First-principles data

* (11$\bar{2}$0)-oriented Ti$_3$Pt$_2$NiGe$_3$ surface [P3m1], t$_{film}$ = 8.2 Å: N12-SX computed bandgap energy 0.33 eV
* CaAu$_2$O$_4$ [I4$_1$/a], conduction-band electrons: r2SCAN with spin–orbit coupling Seebeck coefficient α for a doping density of 1e+18/cm³ at 900 K -746 μV K⁻¹, Seebeck coefficient α for a doping density of 1e+19/cm³ at 900 K -548 μV K⁻¹, Seebeck coefficient α for a doping density of 1e+20/cm³ at 900 K -350 μV K⁻¹, Seebeck coefficient α for a doping density of 1e+21/cm³ at 900 K -156 μV K⁻¹
* double perovskite Ca$_2$NiWO$_6$: r2SCAN+U+rVV10 maximum local magnetic moment 1.70 Bohr magnetons, saturation magnetization 0.00 T, energy gain of the FM state over the most stable alternative spin configuration -11 meV per magnetic atom [measured: ordered moment 1.94 μB (for Ni, at 10 K, by neutron diffraction, on a powder)]
* VOF [P2$_1$], at 300 kelvin: r2SCAN+U a-axis lattice thermal conductivity of a single 100 nm grain 7.6 W m⁻¹ K⁻¹, lattice contribution to the thermal conductivity along b within one grain of size 100 nm 8.3 W m⁻¹ K⁻¹, c-axis lattice thermal conductivity of a single 100 nm grain 12 W m⁻¹ K⁻¹
* KLiUBr6 [P-31c]: r2SCAN+U ab-plane effective electron mass 19 mₑ
* NdCrAsO [P4/nmm]: r2SCAN (remark: metallic, and in good metals electrons carry most of the heat) K/G 2.08, longitudinal sound velocity 4.52 km s⁻¹, speed of sound (transverse waves) 2.45 km s⁻¹, v$_m$ 2.73 km s⁻¹, Debye temperature θ$_D$ 310 K, lower limit of lattice thermal conductivity 0.76 W m⁻¹ K⁻¹
* ordered Ga$_{0.75}$Al$_{0.25}$P [I$\bar{4}$2m], at 300 kelvin: r2SCAN lattice thermal conductivity 56 W m⁻¹ K⁻¹, isotopically pure lattice thermal conductivity 58 W m⁻¹ K⁻¹, polycrystalline lattice thermal conductivity (100 nm grain size) 12 W m⁻¹ K⁻¹, phonon thermal diffusivity 32 mm²/s, C$_V$/V 1.75 MJ/(m³ K), heat-capacity-weighted mean anharmonic linewidth relative to frequency (%) 0.58
* NiPd3Si4 [P21/m]: r2SCAN plasma frequency ω$_p$ 5.1 eV, Fermi velocity v$_F$ (rms) 0.73 ×10⁶ m/s, ω$_{log}$ 18 meV, ħω̄_2 23 meV, λ⟨ω²⟩ 190 meV², phonon energy ħω where cumulative λ(ω) reaches λ/2 17 meV